DFT results

When RuAl (Pm-3m) is measured, the resistivity is 14.3 μΩ cm (polycrystal, 300 K, van der Pauw).
Q: What does r²SCAN give for CsCl-type ruthenium monoaluminide?
A: The phonon-limited resistivity at 300 K is 7 μΩ cm.

Task: estimate the r²SCAN result for rocksalt strontium monosulfide (Fm-3m) (+2.4% [111] uniaxial strain).
Answer: hole mass (harmonic mean over directions) 0.565 m_e

Experiment gives unstrained SrF2 (Fm-3m) a volume of 16.26 Å³/atom (diffraction).
Q: What does GGA-PBEsol give for strontiofluorite (strontium difluoride) (+1.5% isotropic strain within the (110) plane)?
A: The volume is 16 Å³ per atom.

Q: What does r²SCAN+rVV10 give for SrSe2C2N2 (C2/c) (remark: without LO-TO splitting)?
A: The highest zone-center phonon is 2088 cm⁻¹.

Task: estimate the rev-vdW-DF2 result for ReGaNCl7 (Cm).
Answer: density 3.32 g/cm³ and energy above competing phases 72 meV/atom

Task: estimate the GGA-PBEsol result for delafossite copper(I) gallium oxide (at p = 2.5 GPa).
Answer: lowest optical phonon at the zone centre (negative if imaginary) 126.0 cm⁻¹ and lattice thermal conductivity across the c axis at 300 K 24.23 W/(m K)

Task: estimate the r²SCAN+rVV10 result for K2MgP (P4/nmm).
Answer: density 1.58 g/cm³ and cohesive energy 2.35 eV/atom

Task: estimate the r²SCAN+rVV10 result for Li4NH (lithium nitride hydride) (I4_1/a).
Answer: formation energy -0.5 eV per atom

Q: What does the Bethe-Salpeter equation (on r²SCAN's bands) give for NiLi2O3 (C2/m)?
A: The binding energy of the lowest singlet exciton by the Bethe-Salpeter equation is 0.865 eV and the height of the lowest singlet exciton above the lowest triplet is 514.1 meV.

Q: What does PBE+D3 give for the (010) AlInO3 surface (Cc) (12.3 Å thick layer) (remark: doubtful: it includes the strain energy of another functional's geometry)?
A: The surface energy is 1.3 J/m².

Task: estimate the r²SCAN result for CrInS3 (R3c) (remark: the magnetic order is undecided).
Answer: largest atomic moment 2.78 μB, magnetisation 0.36 T and lead of parallel spins over the best other order 0.7 meV per magnetic atom

Task: estimate the PBEsol+DMFT at 600 K result for NiMgGe2O6 (C2/c).
Answer: magnetic ions' share of the states at the poorer edge of that gap 0.0 %